First-principles data

r²SCAN+rVV10 run on KCeTe4 (P4/nbm) finished: calculated energy band gap = 0.59 eV
HSE06 hybrid DFT run on Ra2ScNpO6 (Fm-3m) finished: calculated energy band gap = 2.98 eV
HSE06 hybrid DFT run on Cu3PSe3S (Cm) finished: calculated energy band gap = 1.13 eV
HSE06 hybrid DFT run on NiCr2S4 (Fd-3m) finished: calculated energy band gap = 0.62 eV
HSE06 hybrid DFT run on BaCeCl6 (C2/m) finished: calculated energy band gap = 2.98 eV
DFT-LDA run on ordered Al0.5Ga0.5N (P3m1), superlattice period 1 + 1 finished: calculated energy band gap = 3.01 eV
HSE06 with spin-orbit coupling run on Rb2In2(Te4O10)(TeO3)2 (P-1), with r2SCAN cell and atomic positions finished: calculated energy band gap = 4.29 eV
r²SCAN+D3(BJ)-ATM run on Sr2Zn6Ga3 (10-10) surface (P-62m), 13.3 Å slab finished: calculated energy band gap = 0.00 eV
HSE06 hybrid DFT run on NbAg2 (P6/mmm), at 12 GPa finished: calculated energy band gap = 0.00 eV
HISS run on LaGa2Ge2 (I4/mmm) finished: calculated energy band gap = 0.00 eV
DFT (PBEsol) run on Zn2GaAl3O8 (R-3m), +1.2% biaxial strain in the (0001) plane finished: calculated energy band gap = 3.39 eV
MS0 run on NiAs-type MgSe, biaxially strained by +0.75% in the (0001) plane finished: calculated energy band gap = 3.15 eV [expt.: unstrained MgSe (zinc blende, F-43m): band gap 4.05 eV (300 K)]
r2SCAN meta-GGA run on PrCuSn (P63/mmc) (remark: 4f levels left out) finished: calculated energy band gap = 0.00 eV
HSE06 hybrid DFT run on C24H40FeN2O4 (P-1) finished: calculated energy band gap = 4.74 eV
HSE06+D3(BJ) run on HfV2SSe5 (P3m1) (remark: doubtful) finished: calculated energy band gap = 0.22 eV
r2SCAN meta-GGA run on Zr(SO4)2 (Pnma) finished: calculated energy band gap = 4.28 eV
N12-SX run on RbTlI2 (10-10) surface (R-3m), 5.8 Å slab (remark: doubtful: a label or description may not fit the structure that was computed) finished: calculated energy band gap = 3.50 eV
PBEsol+D3(BJ) run on hexagonal InGaO3 (P63/mmc), -2.25% uniaxial strain along [11-20] finished: calculated energy band gap = 1.60 eV [expt.: unstrained InGaO3 (β-Ga2O3 type, C2/m): band gap 3.3 eV (approximate)]
r2SCAN meta-GGA run on Y2Zn17 (R-3m) finished: calculated energy band gap = 0.00 eV
HSE06 hybrid DFT run on vacancy-ordered double perovskite Cs2SnCl6 (Fm-3m) finished: calculated energy band gap = 3.94 eV [expt.: optical gap 4.39 eV (powder, UV-vis absorption edge)]
HSE06 hybrid DFT run on LiEuYSe3 (C2/m) finished: calculated energy band gap = 1.09 eV
r2SCAN meta-GGA run on SmTc2Si2 (I4/mmm), no spin (remark: 4f levels left out) finished: calculated energy band gap = 0.00 eV
HSE06 hybrid DFT run on Mn0.25Fe0.75SiO3 (P21/c), random alloy finished: calculated energy band gap = 3.26 eV
HSE06 hybrid DFT run on Sc2Ge0.2Si1.8O7 (C2/m), random substitutional alloy finished: calculated energy band gap = 6.40 eV